powellite (calcium molybdate)
functional: vdW-DF3-opt2
atomic volume: 13 Å^3/atom
measured: volume 12.98 Å³/atom (diffraction)

monoclinic Ca8Pd2Zn (Cm)
functional: r2SCAN
remark: elastically unstable
elastic stiffness C44: 8.0 GPa
elastic stiffness C55: 12.3 GPa
elastic stiffness C66: -0.5 GPa
elastic stiffness C15: -3.0 GPa
elastic stiffness C25: 0.7 GPa
elastic stiffness C35: 4.9 GPa

rhombohedral Na2BaAg2Sb2 (R-3m)
functional: r²SCAN+rVV10
NN Ag–Sb separation: 2.81 angstrom
NN Na–Ag separation: 3.16 angstrom
NN Ba–Sb separation: 3.61 angstrom

monoclinic Bi3ZrNbO9 (P21)
functional: r2SCAN
NN Nb–O separation: 1.83 angstrom
NN Zr–O separation: 1.98 angstrom
NN Bi–O separation: 2.15 angstrom

ZnBeSe2 (I-42d), interstitial H, in the growth that favours it most
functional: r²SCAN with HSE06 band edges
defect formation enthalpy with the Fermi energy at midgap: 2.33 eV

orthorhombic Tl2GeF4 (Fmm2)
functional: r²SCAN shifted to the HSE06 gap
direct-transition absorption onset at α = 1 × 10⁴ cm⁻¹: 3.92 eV
computed E_onset − Eg: 0.40 eV
direct-transition absorption onset at α = 10 × 10⁴ cm⁻¹: 4.41 eV
absorption coefficient at 589 nm from direct transitions: 0.00 per μm
limiting efficiency of a 0.5-micrometre-thick solar cell based on the direct absorption spectrum: 0.1 %

Pd6PtGa2 (Fmmm)
functional: r2SCAN
ratio of absorption cross-section to particle volume for a small sphere suspended in water at wavelengths of 400 to 700 nm: 20 μm²/μm³
ratio of absorption cross-section to particle volume for a small sphere suspended in water at wavelengths of 700 to 1350 nm: 4.3 μm²/μm³

Fe6Co (R-3m), (11-23) surface
functional: r2SCAN
specific surface energy: 2.7 J/m2